Task: estimate the r2SCAN result for monoclinic Tm2S3 (space group P21/m, no. 11).
Answer: E_form -2.39 eV/atom

Experimentally, Y2MgS4 (Pnma) has a density of 3.62 g/cm³ (α, Yb3S4 type, low-temperature modification, direct density measurement).
Q: What does r2SCAN give for orthorhombic Y2MgS4 (space group Pnma, no. 62)?
A: The energy above the convex hull is 23 meV/atom, the cohesive energy Ec is 5.29 eV/atom and the density ρ is 3.17 g/cm^3.

Q: What does r2SCAN+rVV10 give for monoclinic SiS2 (space group P21/c, no. 14)?
A: The mh at 3° to [001] is 3.6 mₑ, the m* of holes at 3° from the normal to (100) is 10 mₑ and the mh* (∥ b) is 22 mₑ.

Q: What does r2SCAN give for orthorhombic YMnAl (space group Imma, no. 74)?
A: The E_form is -0.38 eV/atom.

Task: estimate the r2SCAN result for tetragonal Ti2PdPt (space group P4/mmm, no. 123).
Answer: Im ε_inter at ħω = 0.5 eV 50, Im ε_inter at ħω = 0.75 eV 40, Im ε_inter at ħω = 1 eV 43, Im ε_inter at ħω = 1.25 eV 36, Im ε_inter at ħω = 1.5 eV 31 and Im ε_inter at ħω = 2 eV 17

Q: What does HSE06 give for an indium dopant on a tin site adjacent to an indium dopant on a tin site in tetragonal rutile SnO2 (remark: another spin is within 0.1 eV)?
A: The M_tot (q = +1) is 1 μB.

Task: estimate the r2SCAN+rVV10 result for orthorhombic CH3Br (space group Cmc21, no. 36).
Answer: mean net atomic charge of C from Bader analysis -0.08 e, mean net atomic charge of H from Bader analysis 0.09 e and mean net atomic charge of Br from Bader analysis -0.18 e

Task: estimate the r2SCAN+D4 result for orthorhombic Nd2Te5 (space group Cmcm, no. 63) (remark: 4f moments left out).
Answer: magnetic moment 0.00 μ_B/atom

Q: What does r2SCAN+D4 give for the (0001) face of hexagonal Cu3Si (space group P63/mmc, no. 194) (4.1-Å-thick slab)?
A: The workfunction is 4.70 eV.

Q: What does r2SCAN with spin–orbit coupling give for monoclinic Ag3AsO4 (space group C2/c, no. 15) (remark: The undoped crystal's own electrons and holes change the coefficient by 10 μV/K or more up to 10¹⁹ per cm³ at 600 K and up to 10²⁰ at 900 K, and the second set's often at heavier doping and lower temperature too. Those values, of which some even have their sign reversed, hang on the gap, and on giving electrons and holes the same relaxation time. r2SCAN usually makes a gap too narrow. HSE06 gives these bands a gap of 1.28 eV)?
A: The intrinsic thermopower along the most conductive direction at 300 K is -407 μV K⁻¹, the intrinsic thermopower along the most conductive direction at 600 K is -250 μV K⁻¹, the intrinsic thermopower along the most conductive direction at 900 K is -204 μV K⁻¹, the 300 K undoped thermopower along the axis of second-highest σ is -365 μV K⁻¹, the 600 K undoped thermopower along the axis of second-highest σ is -228 μV K⁻¹ and the 900 K undoped thermopower along the axis of second-highest σ is -192 μV K⁻¹.

Task: estimate the r2SCAN result for tetragonal LaTiSi (space group P4/nmm, no. 129).
Answer: slope of ln(magnetic moment) vs. ln(volume) 0.46 and bulk modulus of elasticity 62.0 GPa

Task: estimate the PBEsol result for tetragonal Mg2AgGaS4 (space group I-42m, no. 121).
Answer: frequency of the lowest Γ-point optical mode (negative values denote imaginary frequencies) 60.40 cm^-1, direction-averaged optical dielectric constant 5.448, long-wavelength index of refraction (isotropic average) 2.334 and birefringence (ne − no) -0.078

In the lab, ZnSnO3 (R-3) shows an optical gap of 3.7 eV (at an unstated temperature, by optical absorption).
Task: estimate the LDA result for ilmenite ZnSnO3.
Answer: calculated minimum direct energy gap 1.646 eV

Q: What does r2SCAN+U+rVV10 shifted to the HSE06 gap give for WBr3Cl (space group P-1)?
A: The calculated offset of the absorption onset above the band gap is 0.28 eV, the direct absorption onset at α = 10 μm⁻¹ is 1.92 eV, the coefficient of direct absorption for 589 nm light is 14 per μm and the ideal PCE at 0.5 μm absorber thickness (direct transitions only) is 22.7 %.

Q: What does HSE06 with spin–orbit coupling give for p-type carriers in tetragonal Ag(XeF2)2(PF6) (space group I4/mcm, no. 140)?
A: The maximum PF/τ at 300 K is 18 ×10¹⁰ W/(m K² s), the maximum PF/τ at 600 K is 31 ×10¹⁰ W/(m K² s) and the maximum PF/τ at 900 K is 38 ×10¹⁰ W/(m K² s).

Q: What does r2SCAN give for tetragonal TaNi3?
A: The in-plane ρ0 × λ (⊥ c) is 12.71 10⁻¹⁶ Ω m² and the ρλ figure of merit for c-axis transport is 14.68 10⁻¹⁶ Ω m².